Calculated properties

Compound & Symmetry & System & Method & Remark & Result & experimental value \\
\hline
FeSi4As4 & P1 & - & r²SCAN shifted to the HSE06 gap & - & calculated absorption onset relative to the band gap 0.17 eV; direct absorption onset at α = 10 μm⁻¹ 2.36 eV; α$_{dir}$(589 nm) 4.1 per μm; ideal solar cell efficiency for a 0.5 μm thick absorber with direct absorption only 21.6 % & - \\
Li4Ca2MgSi2N6 & C2/m & - & r2SCAN meta-GGA & - & Δa/a (%) per 1% ΔV/V 0.48; relative change in lattice constant b (%) for a volume expansion of 1% 0.24; % change in c per 1% change in cell volume 0.31 & - \\
TiNbGaAl & Pmmm & +2% biaxial strain in the (100) plane & DFT (PBEsol) & without LO-TO splitting & highest Γ-point phonon frequency 321 1/cm & - \\
NiSiS & Pca21 & - & r2SCAN meta-GGA & - & atomic volume 13.9 Å³/atom & - \\
Sc2MgPd4In & P4/mmm & - & r2SCAN meta-GGA & - & absorption cross section per unit volume of a small sphere in water from 400 to 700 nm 27 μm²/μm³; absorption cross section per unit volume of a small sphere in water from 700 to 1350 nm 5.7 μm²/μm³ & - \\
monoclinic CaLaMgTaO$_{6}$ & Pc & - & r2SCAN meta-GGA & - & electron Fröhlich parameter α$_{e}$ 4.29; stabilisation energy of the electron polaron 322 meV; effective LO phonon energy ħω_LO 70 meV & - \\
tetragonal HfZr$_{2}$Cu & P4/mmm & (110) surface plane, 4.4 Å thick film & MACE-MPA-0 (machine-learned potential) & - & surface energy 1.49 J/m^2 & - \\
NaCuMn3Se4 & P-43m & (110) surface & r2SCAN meta-GGA & - & surface energy 0.47 J/m^2 & - \\
tetragonal Ag$_{2}$ZnO$_{2}$ & P4$_{3}$2$_{1}$2 & - & r²SCAN shifted to the HSE06 gap & - & refractive index at 589 nm (E ⊥ c) 2.74; refractive index n$_{c}$ at 589 nm 2.71 & - \\
triclinic ZnFe(CO$_{3}$)$_{2}$ & P$\bar{1}$ & T = 300 K & r²SCAN+U & - & median mean free path (MFP) of heat-conducting phonons 15 nm; median speed of heat-carrying phonons 3.2 km s⁻¹; τ$_{median}$ of heat-conducting phonons 3.9 ps & - \\
monoclinic La$_{8}$Al$_{2}$Ge & C2/m & - & r2SCAN meta-GGA & - & density of states at the Fermi energy 0.84 per eV per atom & - \\
rock-salt baria & Fm$\bar{3}$m & ε$_{biax}$ = -0.5% in the (001) plane & DFT (PBEsol) & doubtful: two programs disagree under PBEsol & lowest q = 0 optical phonon frequency ν$_{opt}$ (minus sign if imaginary) 77.29 1/cm & - \\
Sr2AuN & Cmcm & - & r2SCAN meta-GGA & - & vibrational contribution to the free energy at 50 K 27 meV per atom; vibrational contribution to the free energy at 100 K 21 meV per atom; vibrational contribution to the free energy at 200 K -5 meV per atom; vibrational contribution to the free energy at 298 K -41 meV per atom; vibrational contribution to the free energy at 600 K -195 meV per atom; vibrational contribution to the free energy at 1000 K -459 meV per atom & - \\
hexagonal Sr$_{2}$Sn$_{3}$O$_{8}$ & P6$_{3}$mc & - & r2SCAN meta-GGA & - & refractive index for light polarized perpendicular to the c axis 1.897; n$_{c}$ 1.733 & - \\
rhombohedral ordered Sn$_{0.125}$Ge$_{0.875}$Te & R3m & arsenic replacing tellurium & a hydrogen-like model (on r²SCAN+rVV10's band mass) & a hydrogen-like estimate & acceptor ionization energy 0.00 eV; ionization energy of the deepest defect level, measured from the nearer band edge 0.00 eV & - \\
tetragonal Sr$_{2}$TiGaN & P4/mmm & - & DFT (PBEsol) & - & formation energy from the elements -0.54 eV atom⁻¹ & - \\
La2P4O13 & C2221 & - & r²SCAN shifted to the HSE06 gap & - & direct absorption onset at α = 1 μm⁻¹ 7.39 eV; calculated absorption onset relative to the band gap 0.01 eV; direct absorption onset at α = 10 μm⁻¹ 7.65 eV; α$_{dir}$(589 nm) 0.00 per μm; ideal solar cell efficiency for a 0.5 μm thick absorber with direct absorption only 0.0 % & - \\
Na3Mg3Sc3TeSe8 & Cm & (010) surface & r2SCAN meta-GGA & - & surface energy 0.63 J/m^2 & - \\
MgIn2Cl4 & C2/m & - & optPBE-vdW & - & atomic volume 27.5 Å³/atom & - \\
trigonal Li$_{2}$AgF$_{3}$ & P$\bar{3}$m1 & at 6 gigapascals & r²SCANh & - & calculated bandgap energy 3.61 eV & - \\
monoclinic PtAu$_{2}$Sn$_{2}$Sb$_{2}$ & C2/m & - & r2SCAN meta-GGA & - & formation energy from the elements -0.22 eV atom⁻¹ & - \\
orthorhombic NiPt$_{5}$Zn$_{2}$ & Pbam & - & r2SCAN meta-GGA & - & density of states at the Fermi energy 0.71 per eV per atom & - \\
Al4B3P3As4 & R3m & neutral P-on-As antisite (site 4 of 4), 56-atom cell, from the pure elements & r2SCAN meta-GGA & - & defect formation energy -0.61 eV & - \\
trigonal ZrTe$_{2}$(0001) on a tetragonal PbTiO$_{3}$(100) substrate & - & - & r²SCAN+rVV10 & this method failed a lab check: work of separation & separation work 0.379 J/m^2 & - \\
tetragonal VNi$_{3}$(112) on a hexagonal BN(0001) substrate & - & - & r²SCAN+rVV10 & - & minimum atom–atom distance between film and substrate 2.08 Å; potential step due to the interface dipole 1.73 eV & - \\
orthorhombic ZrNiSi & Pnma & - & r²SCAN with spin–orbit coupling & The undoped crystal's own electrons and holes change the coefficient by 10 μV/K or more up to 10²¹ per cm³ at 300 K, up to 10²¹ at 600 K and up to 10²¹ at 900 K, and the second set's often at heavier doping and lower temperature too. Those values, of which some even have their sign reversed, hang on the overlap, and on giving electrons and holes the same relaxation time. HSE06 gives these bands no gap & Seebeck coefficient along a at zero doping and T = 300 K 9 μV/K; Seebeck coefficient along a at zero doping and T = 600 K -1 μV/K; Seebeck coefficient along a at zero doping and T = 900 K -20 μV/K; intrinsic b-axis thermopower at 300 K -41 μV/K; intrinsic b-axis thermopower at 600 K -39 μV/K; intrinsic b-axis thermopower at 900 K -32 μV/K & - \\
Mg3Ag4Al4 & Immm & - & r2SCAN meta-GGA & - & ε′(633 nm) -19; ε$_{2}$ at 633 nm 20 & - \\
tetragonal SmCuSb$_{2}$ & P4/nmm & (113) surface plane & DFT (PBEsol) & - & surface energy 0.96 J/m^2 & - \\
SnPO3F & P21/c & N on O's site, site 4e at 0.31 0.19 0.54 & r²SCAN+rVV10 with HSE06 band edges & - & (+1/0) donor level above the valence band 0.69 eV; (+1/0) donor level below the conduction band 3.76 eV; (0/-1) acceptor level above the valence band 0.99 eV; (0/-1) acceptor level below the conduction band 3.46 eV & - \\
tetragonal Ba$_{11}$Os$_{4}$O$_{24}$ & I4$_{1}$/a & - & r2SCAN meta-GGA & - & valence-band separation E$_{v1}$ − E$_{v2}$ within the VBM spin channel 0.00 eV & - \\
rhombohedral strontium metatantalate & R32 & - & HSE06 hybrid DFT & - & formation energy from the elements -3.06 eV atom⁻¹ & - \\
ThNF & R-3m & (10-10) surface, 3.4 Å film & HSE06 hybrid DFT & - & calculated minimum vertical band gap 2.340 eV & bulk ThNF (R-3m): band gap = 3.0 eV (approximate experimental value) \\